{"formula": "Ga5Al3TeSe7", "sg": "P3m1", "xc": "r2SCAN+D3(BJ)", "cell length a [Å]": 3.791, "length of lattice vector c [Å]": 32.63}
{"formula": "Ag8CuNi", "sg": "Cmmm", "case": "-1.5% biaxial strain in the (001) plane", "xc": "DFT (r2SCAN)", "cell length a [Å]": 3.987, "cell length b [Å]": 19.28, "length of lattice vector c [Å]": 4.112, "density ρ [g/cm3]": 10.35, "average nearest-neighbor distance [Å]": 2.724, "minimum first-shell distance around Cu [Å]": 2.630}
{"formula": "Hf₂Ge", "sg": "I4/mcm", "case": "-1.6% biaxial strain in the (110) plane", "xc": "DFT (r2SCAN)", "cell length a [Å]": 6.579, "length of lattice vector c [Å]": 5.210, "density ρ [g/cm3]": 12.66, "average nearest-neighbor distance [Å]": 2.740, "minimum first-shell distance around Hf [Å]": 2.790, "longest center-to-vertex distance in the Hf coordination polyhedron [Å]": 3.567, "expt.": "unstrained Hf2Ge (I4/mcm): a = 6.595 Å (polycrystal, powder X-ray diffraction)"}
{"formula": "La₂PdZn₄Ga₃", "sg": "P-4m2", "xc": "DFT (r2SCAN)", "cell length a [Å]": 4.380, "length of lattice vector c [Å]": 10.15}
{"formula": "MgTiN2", "sg": "R-3m", "case": "at 1.5 GPa", "xc": "hybrid DFT (HSE06)", "cell length a [Å]": 2.992, "length of lattice vector c [Å]": 14.86, "density ρ [g/cm3]": 4.333, "average nearest-neighbor distance [Å]": 2.096, "minimum first-shell distance around N [Å]": 2.065, "longest center-to-vertex distance in the N coordination polyhedron [Å]": 2.189}
{"formula": "Mo4AlGeC2", "sg": "P-6m2", "case": "Pb substituting for Ge, 1 in 4", "xc": "DFT (r2SCAN)", "cell length a [Å]": 3.089, "length of lattice vector c [Å]": 13.12, "⟨dNN⟩ (dopant site, 6-fold coordination) [Å]": 2.841, "relative variation of the volume per atom [%]": 1.860}
{"formula": "Ga₂BAs₃", "sg": "I-4m2", "xc": "DFT (r2SCAN)", "cell length a [Å]": 3.774, "length of lattice vector c [Å]": 16.46, "density ρ [g/cm3]": 5.312, "average nearest-neighbor distance [Å]": 2.300, "minimum first-shell distance around B [Å]": 2.201, "longest center-to-vertex distance in the B coordination polyhedron [Å]": 2.201}
{"formula": "CuAgIrBr6", "sg": "R3", "case": "-1.2% biaxial strain in the (0001) plane", "xc": "r2SCAN+D3(BJ)", "cell length a [Å]": 6.538, "length of lattice vector c [Å]": 18.07, "density ρ [g/cm3]": 6.278, "average nearest-neighbor distance [Å]": 2.533, "minimum first-shell distance around Cu [Å]": 2.599, "longest center-to-vertex distance in the Cu coordination polyhedron [Å]": 2.609}
{"formula": "Ni₃Cu", "sg": "Pmm2", "case": "Au dopant on a Ni site (site 1 of 3), 1 in 24", "xc": "DFT (r2SCAN)", "cell length a [Å]": 2.484, "cell length b [Å]": 4.083, "length of lattice vector c [Å]": 4.332, "⟨dNN⟩ (dopant site, 12-fold coordination) [Å]": 2.567, "relative variation of the volume per atom [%]": 2.272}
{"formula": "hcp Ho", "xc": "r2SCAN+D4", "cell length a [Å]": 3.567, "length of lattice vector c [Å]": 5.704, "expt.": "a = 3.576, c = 5.617 Å"}
{"formula": "TaW₃S₇Te", "sg": "P3m1", "case": "+3% uniaxial strain along [11-20]", "xc": "r2SCAN+D3(BJ)", "cell length a [Å]": 3.255, "length of lattice vector c [Å]": 25.02, "density ρ [g/cm3]": 7.704, "average nearest-neighbor distance [Å]": 2.440, "minimum first-shell distance around S [Å]": 2.395, "longest center-to-vertex distance in the S coordination polyhedron [Å]": 2.467}
{"formula": "hexagonal C40 TiSi₂", "case": "at 1.5 GPa", "xc": "DFT (r2SCAN)", "cell length a [Å]": 4.689, "length of lattice vector c [Å]": 6.544, "density ρ [g/cm3]": 4.160, "average nearest-neighbor distance [Å]": 2.557, "minimum first-shell distance around Ti [Å]": 2.578, "longest center-to-vertex distance in the Ti coordination polyhedron [Å]": 2.748, "expt.": "TiSi2 (P6422): a = 4.69, c = 6.49 Å (film, Bragg-Brentano X-ray diffraction); TiSi2 (orthorhombic, Fddd) at ambient pressure: density 4 g/cm³"}
{"formula": "Ni₂AsI", "sg": "R3m", "case": "at 1.5 GPa", "xc": "r2SCAN+rVV10", "cell length a [Å]": 3.670, "length of lattice vector c [Å]": 19.93, "density ρ [g/cm3]": 6.840, "average nearest-neighbor distance [Å]": 2.353, "minimum first-shell distance around As [Å]": 2.306, "longest center-to-vertex distance in the As coordination polyhedron [Å]": 2.307}
{"formula": "La₃NiSn", "sg": "P6₃/mmc", "case": "Cd dopant on a Sn site, 1 in 6", "xc": "DFT (r2SCAN)", "cell length a [Å]": 7.887, "length of lattice vector c [Å]": 5.383, "⟨dNN⟩ (dopant site, 12-fold coordination) [Å]": 3.803, "relative variation of the volume per atom [%]": 1.315}
{"formula": "Ga2Al2NP3", "sg": "Cm", "case": "-1% biaxial strain in the (100) plane", "xc": "hybrid DFT (HSE06)", "cell length a [Å]": 12.27, "cell length b [Å]": 3.626, "length of lattice vector c [Å]": 6.306, "density ρ [g/cm3]": 3.615, "average nearest-neighbor distance [Å]": 2.135, "minimum first-shell distance around Al [Å]": 1.931}
{"formula": "C3H3BrN2O3", "sg": "P21/m", "xc": "HSE06+D3", "cell length a [Å]": 6.838, "cell length b [Å]": 6.384, "length of lattice vector c [Å]": 7.030, "density ρ [g/cm3]": 2.203, "average nearest-neighbor distance [Å]": 1.270, "conventional unit-cell parameter β [°]": 106.7}
{"formula": "cubic pyrochlore Cd₂Re₂O₇", "xc": "DFT (r2SCAN)", "cell length a [Å]": 10.232, "expt.": "a = 10.226 Å (cubic pyrochlore, 300 K, powder X-ray diffraction)"}
{"formula": "Pt₂SSe₃", "case": "free-standing 2D crystal", "xc": "DFT (r2SCAN)", "cell length a [Å]": 3.660, "cell length b [Å]": 12.68, "vertical distance between the top and bottom atoms [Å]": 2.801}
{"formula": "Zn₂SSe", "sg": "R3m", "case": "+2% biaxial strain in the (0001) plane", "xc": "DFT (r2SCAN)", "cell length a [Å]": 3.985, "length of lattice vector c [Å]": 18.93, "density ρ [g/cm3]": 4.628, "average nearest-neighbor distance [Å]": 2.379, "minimum first-shell distance around S [Å]": 2.334, "longest center-to-vertex distance in the S coordination polyhedron [Å]": 2.400}
{"formula": "ScZr₅Ru₄", "sg": "P4/mmm", "case": "Hf dopant on a Zr site (site 3 of 3), 1 in 20", "xc": "DFT (r2SCAN)", "cell length a [Å]": 3.268, "length of lattice vector c [Å]": 17.29, "⟨dNN⟩ (dopant site, 8-fold coordination) [Å]": 2.818, "relative variation of the volume per atom [%]": -0.122}
{"formula": "Sc₂V₂GeSi", "sg": "P4mm", "case": "Ga dopant on a Ge site, 1 in 4", "xc": "DFT (r2SCAN)", "cell length a [Å]": 3.738, "length of lattice vector c [Å]": 7.226, "⟨dNN⟩ (dopant site, 9-fold coordination) [Å]": 2.710, "relative variation of the volume per atom [%]": 0.208}
{"formula": "Ti₅Co₂", "sg": "C2/c", "case": "-1% uniaxial strain along [010]", "xc": "DFT (r2SCAN)", "cell length a [Å]": 13.71, "cell length b [Å]": 5.522, "length of lattice vector c [Å]": 5.645, "density ρ [g/cm3]": 5.561, "average nearest-neighbor distance [Å]": 2.328, "minimum first-shell distance around Co [Å]": 2.301}
{"formula": "type-I clathrate Ba₄Au₃Ge₂₀", "xc": "revPBE+D3", "cell length a [Å]": 10.799, "expt.": "a = 10.797 Å (clathrate type I, 298 K)"}
{"formula": "NiPdAg₂O₄", "sg": "P2/m", "case": "+1% biaxial strain in the (001) plane", "xc": "DFT (r2SCAN)", "cell length a [Å]": 6.183, "cell length b [Å]": 2.904, "length of lattice vector c [Å]": 6.287, "density ρ [g/cm3]": 7.295, "average nearest-neighbor distance [Å]": 1.985, "minimum first-shell distance around Ag [Å]": 2.097}
{"formula": "Ga₃AlN₄", "sg": "Fmm2", "case": "In dopant on an Al site, 1 in 4", "xc": "DFT (r2SCAN)", "cell length a [Å]": 6.372, "cell length b [Å]": 12.74, "length of lattice vector c [Å]": 9.002, "⟨dNN⟩ (dopant site, 4-fold coordination) [Å]": 2.108, "relative variation of the volume per atom [%]": 2.631}
{"formula": "CePt", "sg": "Cmcm", "xc": "HSEsol", "cell length a [Å]": 3.887, "cell length b [Å]": 10.820, "length of lattice vector c [Å]": 4.529, "expt.": "a = 3.884, b = 10.845, c = 4.516 Å (diffraction, on the paper's own axes)"}
{"formula": "Zr₂TaNbTe₈", "sg": "P-3m1", "xc": "r2SCAN+D3(BJ)", "cell length a [Å]": 3.832, "length of lattice vector c [Å]": 27.09}
{"formula": "beta-V2O5", "sg": "P21/m", "case": "-2.4% biaxial strain in the (001) plane", "xc": "r2SCAN+D3(BJ)", "cell length a [Å]": 6.116, "cell length b [Å]": 3.450, "length of lattice vector c [Å]": 7.330, "density ρ [g/cm3]": 3.905, "average nearest-neighbor distance [Å]": 1.677, "minimum first-shell distance around O [Å]": 1.560, "expt.": "V2O5 (beta, monoclinic high-pressure polymorph, P21/m): a = 7.114 Å (powder, crystal structure data from earlier work, on the paper's own axes); unstrained V2O5 (Pmmn): density 3.357 g/cm³"}
{"formula": "kesterite CuAgZnSnS₄", "xc": "DFT (r2SCAN)", "cell length a [Å]": 5.504, "length of lattice vector c [Å]": 11.26, "density ρ [g/cm3]": 4.713, "average nearest-neighbor distance [Å]": 2.349}
{"formula": "La₄SnPbO₁₀", "sg": "P2/m", "xc": "hybrid DFT (HSE06)", "cell length a [Å]": 6.589, "cell length b [Å]": 3.416, "length of lattice vector c [Å]": 9.790, "density ρ [g/cm3]": 7.851, "average nearest-neighbor distance [Å]": 2.237, "conventional unit-cell parameter β [°]": 91.08}
{"formula": "CS₁₄", "sg": "R-3m", "case": "+3% biaxial strain in the (0001) plane", "xc": "HSE06+D3", "cell length a [Å]": 11.38, "length of lattice vector c [Å]": 11.68, "density ρ [g/cm3]": 1.753, "average nearest-neighbor distance [Å]": 1.939, "minimum first-shell distance around C [Å]": 1.542, "longest center-to-vertex distance in the C coordination polyhedron [Å]": 1.542, "expt.": "unstrained CS14 (R-3m): a = 10.668, c = 11.551 Å (diffraction)"}
{"formula": "witherite (BaCO₃)", "sg": "Pnma", "xc": "revTPSS", "cell length a [Å]": 6.483, "cell length b [Å]": 5.324, "length of lattice vector c [Å]": 8.935, "expt.": "a = 6.436, b = 5.31, c = 8.912 Å (298 K, diffraction, on the paper's own axes)"}